We ran PBEsol+DMFT on a neutral B vacancy in Zr2Co6B in Fm-3m (36-atom cell) and found that its largest screened d-shell local moment in the paramagnetic phase is 0.381 μB and its max. d-shell μ_inst is 1.470 μB.
When Tl2CdCl4 in Pbam is calculated with r2SCAN+rVV10, the bulk modulus K is 23 GPa.
We ran r2SCAN+SOC on tetragonal Ge1 Mg2 Se4 in I-42m, No. 121 and found that its spin-splitting energy ΔE (VB) is 24 meV, its k-linear spin-splitting coefficient of the valence band is 0.27 eV Å and its spin-splitting energy ΔE (CB) is 0.00 meV.
We ran r2SCAN+U on monoclinic Ca6 Co3 O12 Sc1 in C2, No. 5 and found that its E_f is -2.68 eV atom⁻¹.
We ran r²SCAN on LaInOSe2 in Aem2 and found that its maximum electronic contribution to the Pockels coefficient is 0.74 pm/V.
When trigonal Li2 Pt1 Y3 in P-3m1, No. 164 (on the lattice of Y3PtZn2) is calculated with r²SCAN, the calculated energy band gap is 0.00 eV.
When orthorhombic Ag1 Cr1 Se4 Zr1 in Imma, No. 74 is calculated with HSE06, the calculated lowest direct bandgap is 0.97 eV.
When orthorhombic Au2 Ba1 Se4 Si1(010) in I222, No. 23 (terminated by 2 Se over BaAu₂Si, from the bulk band edges) is calculated with r2SCAN+rVV10, the conduction band minimum below the vacuum level is 4.23 eV.
When triclinic O48 Po1 Sr16 Ti15 in P-1, No. 2 is calculated with HSE06, the magnetic moment per atom is 0.00 μ_B/atom.
When GaAsSb (81.25% Sb)/GaAsSb (43.75% Sb) (substrate: InP(001)) is calculated with HSE06+SOC, the CBM of GaAs₀.₅₆₂₅Sb₀.₄₃₇₅ relative to GaAs₀.₁₈₇₅Sb₀.₈₁₂₅ is -0.253 eV, the VBM of GaAs₀.₁₈₇₅Sb₀.₈₁₂₅ relative to GaAs₀.₅₆₂₅Sb₀.₄₃₇₅ is 0.313 eV, the calculated energy gap of GaAs₀.₁₈₇₅Sb₀.₈₁₂₅ is 0.630 eV and the calculated energy gap of GaAs₀.₅₆₂₅Sb₀.₄₃₇₅ is 0.690 eV.
When Fe4Ir2GaSn in P-4m2 is calculated with PBEsol+DMFT, the largest screened d-shell local moment in the paramagnetic phase is 2.648 μB and the max. d-shell μ_inst is 2.826 μB.
When triclinic Rb₂Cu(H₂P₂O₇)₂·2H₂O(010) in P-1, No. 2 (terminated by a half-occupied layer of O over H, from the bulk band edges) is calculated with HSE06, the conduction band minimum below the vacuum level is 3.88 eV.
When orthorhombic Fe1 O4 Rb2 in Pnma, No. 62 is calculated with HSE06, the calculated lowest direct bandgap is 3.57 eV.
We ran r²SCAN on tetragonal Ba4 Hg1 In1 in P4/mmm, No. 123 and found that its spontaneous magnetization is 0.010 T and its DOS spin polarization at EF is -4 %.
We ran r²SCAN on Li3LaBi2Te2O12 in I41/acd (temperature: 300) and found that its max. principal κL (300 K, BTE, r2SCAN) is 1.02 W/(m·K), its κL (avg., isotopically pure, 300 K, r2SCAN-BTE) is 0.96 W/(m·K), its τ_4ph⁻¹/τ_tot⁻¹ for heat-carrying modes (r2SCAN-BTE, T = 300 K) is 17.9 %, its thermal-conductivity-weighted median phonon mean free path at room temperature from r2SCAN BTE calculations is 0.8 nm, its a-axis lattice thermal conductivity at room temperature (r2SCAN, phonon BTE) is 0.93 W/(m·K) and its b-axis κl at room temperature obtained by solving the BTE with the r²SCAN functional is 0.93 W/(m·K).
When tetragonal F8 K2 Np1 Tl1 in I-4m2, No. 119 is calculated with r²SCAN, the effective density of states in the valence band at room temperature is 2.4e+20 per cm³, the E(VB) − E(VB−1) in the spin channel of the valence-band maximum is 0.14 eV and the energy spacing ΔE between the α- and β-spin valence-band tops is 0.34 eV.
When Tb on Hg's site in HgCd2O3 in R-3m (in equilibrium with the phases into which the crystal would decompose) is calculated with r2SCAN with HSE06 band edges (remark: further charges may be stable), the formation energy (EF = Eg/2) is 3.64 eV.
When Ca5Mg2Al in Pbam is calculated with r²SCAN, the resistivity–mean free path product along the worst axis is 29.5 ×10⁻¹⁶ Ω m².
Experimentally, unstrained C4 Cd1 Hg1 N4 S4 (I-4) has a band gap of 3.27 eV. When tetragonal C4 Cd1 Hg1 N4 S4 in I-4, No. 82 (+3% uniaxial strain along [100]) is calculated with HSE06, the calculated energy band gap is 3.56 eV.
When ThFe2C2 in I4/mmm is calculated with HSE06, the calculated energy band gap is 0.00 eV.
We ran r2SCAN+rVV10 shifted to the HSE06 gap on trigonal Ca1 Cl6 In1 Rb1 in P-31c, No. 163 and found that its photon energy hν at the 1 per micron onset of direct absorption is 5.53 eV, its calculated absorption threshold measured from the band-gap energy is 0.13 eV, its photon energy hν at the 10 per micron onset of direct absorption is 5.71 eV, its α at 589 nm (direct transitions only) is 0.00 per μm and its photovoltaic efficiency limit of a 0.5 μm film from direct optical transitions is 0.0 %.
We ran r2SCAN+rVV10 on cubic LaTe (100)/cubic Rb₃AuO (110) and found that its shortest nearest-neighbour distance across the interface is 2.00 Å and its dipole potential step across the interface is 1.92 eV.
We ran r2SCAN+rVV10 on single-layer SnSe contacted by 1T-TaS₂ and found that its rigid work of separation is 0.354 J/m^2, its interlayer distance is 3.159 Å and its WF of the contact is 5.192 eV.
We ran r²SCAN on cobaltite (CoAsS) (remark: signs depend on the cell's orientation) and found that its second-order non-linear optical coefficient d33 is -55.9 pm/V, its second-order non-linear optical coefficient d32 is -19.7 pm/V and its second-order non-linear optical coefficient d31 is -0.73 pm/V.
We ran r²SCAN on tetragonal Ag4 Ba1 Mg2(100) in I4/mmm, No. 139 (terminated by 2 Ag over BaMg₂) and found that its surface energy per unit area is 0.85 J/m^2.
When tetragonal Mn1 Mo1 V4 in P4/mmm, No. 123 is calculated with r²SCAN, the T_MFA is 1630 K, the Weiss temperature θW is -3200 K and the total magnon bandwidth W_mag is 586 meV.
We ran r2SCAN+rVV10 on tetragonal Cu2 I4 Mg1 in P-42m, No. 111 and found that its CBM effective mass is 0.25 m_0.
When the (101) surface of BaMgSi in Pnma (ending in Ba over BaSi) is calculated with r²SCAN, the surface energy per unit area is 0.52 J/m^2.
When orthorhombic Ba8 Mg1 O32 Sr23 in Pmmm, No. 47 is calculated with PBE0, the V/N is 18.1 Å³/atom.
We ran r2SCAN+U on monoclinic Cr1 H2 O10 P3 in P2₁/c, No. 14 and found that its effective density of states in the valence band at room temperature is 6.3e+20 per cm³, its E(VB) − E(VB−1) in the spin channel of the valence-band maximum is 0.00 eV and its energy spacing ΔE between the α- and β-spin valence-band tops is 1.06 eV.
In the lab, Sb1 U1 (Fm-3m) shows an ordered moment of 2.8 μB (for U). When cubic Sb1 U1 in Pm-3m, No. 221 is calculated with r2SCAN+rVV10, the uranium site moment is 2.69 μB and the antimony site moment is -0.23 μB.
When triclinic Zn2 Zr13 in P-1, No. 2 is calculated with r²SCAN, the principal EFG component Vzz at the Zn site is -1.78 ×10²¹ V/m², the Zn quadrupolar asymmetry parameter ηQ is 0.93, the size of the Zn NMR quadrupolar coupling CQ is 5.25 MHz and the highest pure quadrupole resonance frequency of zinc is 1.40 MHz.